Al4As2O9 in Pbam; r2SCAN; ρ: 3.95 g cm⁻³; energy above the convex hull of competing phases: -3 meV/atom; E_coh per atom: 5.68 eV/atom
In3P2As in P3m1, -1.5% equibiaxial strain in (0001); GW (G₀W₀@PBE); calculated bandgap: 0.63 eV
ordered Ta0.5Nb0.5OCl2 in Cm; r2SCAN; clamped-ion dielectric permittivity ε(∞): 4.93
MnWO4 in Cc; r2SCAN+U; largest local moment: 4.07 μ_B; magnetisation μ0M: 0.00 T; FM stabilisation energy against the most favourable competing order: -12.6 meV per magnetic atom; vs experimental value: MnWO4 (wolframite, monoclinic P2/c): ordered moment 4.5 μB (for Mn, 9 K, neutron diffraction)
Na2IBr in P4/mmm; TPSS; V/N: 31.4 Å^3/atom
P2S3 in C2; r2SCAN+D4; lowest Γ-point optical vibrational wavenumber: 58 cm-1; highest Γ-point phonon frequency including LO–TO splitting: 513 cm-1
CsZn2F5 in P-62m; PBE; calculated smallest direct gap: 4.36 eV
Li2PtH4 in P4_2/mnm; r2SCAN+rVV10; V/N: 9.2 Å^3/atom